First-principles data

- Pd₂TeCl₂ [No. 15]: r²SCAN+rVV10 static dielectric constant 12.0
- phenakite-type Be₂GeO₄: r²SCAN static dielectric constant 6.5
- YScN₂ [No. 156]: PBEsol static dielectric constant 17.1
- HfTiO₄ [No. 109]: PBEsol static dielectric constant 141.8 [measured: HfTiO4 (alloy, Pbcn): static permittivity = 33 (293 K, dielectric measurement at 1 kHz)]
- PbLuInS₄ [No. 62]: r²SCAN static dielectric constant 52.8
- WMoTe₄ [No. 187]: PBEsol+D3(BJ) (remark: doubtful) static dielectric constant 20.1
- SnGeO₄ [No. 13]: r²SCAN static dielectric constant 12.8
- tetragonal PbTiO₃ [No. 99]: PBEsol (remark: doubtful) static dielectric constant 77.8 [measured: static permittivity = 190 (ceramic, bulk)]
- Ba3Nd2Y2O9 [R32]: r²SCAN static dielectric constant 31.0
- CsKPtP₂ [No. 63]: r²SCAN+rVV10 static dielectric constant 11.5
- wurtzite AlAs [No. 186]: PBE static dielectric constant 11.6 [measured: AlAs (zincblende, F-43m): static permittivity = 10.1 (298 K)]
- BiSbSe₂S [No. 160]: r²SCAN+rVV10 static dielectric constant 84.5